{"compound": "monoclinic In2TeSe2", "space_group": "Cc, No. 9", "method": "r2SCAN+rVV10, averaged at 300 K", "direction-averaged hole mass [m_e]": 0.94}
{"compound": "CdCl2-type cadmium bromide", "system": "2D sheet, 3 layers thick", "method": "PBE+D3(BJ)", "cleavage energy [J/m2]": 0.21}
{"compound": "rhombohedral arsine (AsH3)", "space_group": "R3, No. 146", "method": "rev-vdW-DF2", "ρ_calc [g cm⁻³]": 1.92, "energy above the convex hull of competing phases [meV per atom]": 131, "experiment": "AsH3 (phase not stated): density = 1.96 g/cm³ (103 K)"}
{"compound": "trigonal sodium tetrafluoroborate (NaBF4)", "space_group": "P3121, No. 152", "method": "PBE", "calculated band gap [eV]": 7.61}
{"compound": "spinel zinc ferrite", "space_group": "Fd-3m, No. 227", "method": "harmonic phonons (r2SCAN+U, with PBEsol+U's Born charges)", "lowest optical phonon frequency at Γ from r2SCAN+U (negative if imaginary) [cm^-1]": 124, "r2SCAN+U maximum zone-center phonon frequency without the nonanalytic correction [cm^-1]": 663, "lowest vibrational frequency among modes that double the unit cell (r2SCAN with Hubbard U, negative for an unstable mode) [cm^-1]": 92, "frequency of the most unstable phonon mode from r²SCAN+U (negative, or 0 if all modes are stable) [cm^-1]": 0, "highest r2SCAN+U phonon frequency [cm^-1]": 663, "average phonon frequency (r2SCAN+U) [cm^-1]": 350, "experiment": "highest zone-centre phonon = 647 cm⁻¹ (spinel, 300 K, Raman spectroscopy)"}
{"compound": "dolomite-type barium titanium borate", "method": "r2SCAN", "ρ_calc [g cm⁻³]": 4.18, "energy above the convex hull of competing phases [meV per atom]": -15, "cohesive energy of the solid [eV/atom]": 6.64}
{"compound": "monoclinic Li3Y(BO3)2", "space_group": "P21/c, No. 14", "method": "r2SCAN", "static dielectric constant": 9.8}
{"compound": "monoclinic LaTi3Si4", "space_group": "Pm, No. 6", "system": "Sb incorporated on the Si sublattice (site 3 of 4), 25% Sb substitution", "method": "PBEsol", "DOS within ~0.4 eV of EF [states/eV per atom]": 0.649}
{"compound": "LiTlBeCl6", "space_group": "P1", "method": "r2SCAN+rVV10", "ρ_calc [g cm⁻³]": 3.44, "cohesive energy of the solid [eV/atom]": 3.16}
{"compound": "tetragonal ScAlN2", "space_group": "P-4m2, No. 115", "system": "(100) plane strained biaxially by -0.75%", "method": "HSEsol", "calculated band gap [eV]": 3.29}
{"compound": "orthorhombic YIn2", "space_group": "Imma, No. 74", "method": "PBEsol, quasi-harmonic to first order", "mean linear thermal expansivity at 300 K calculated with the PBEsol functional [10⁻⁶/K]": 15.3, "DFT-PBEsol average linear TEC in the range 300–1000 K [10⁻⁶/K]": 15.8, "average Grüneisen parameter at 300 K (PBEsol)": 1.72, "PBEsol thermal pressure coefficient at 300 K [MPa/K]": 2.83}
{"compound": "orthorhombic Co4HfZrSi4", "space_group": "Cmmm, No. 65", "method": "r2SCAN", "DOS within ~0.4 eV of EF [states/eV per atom]": 0.479}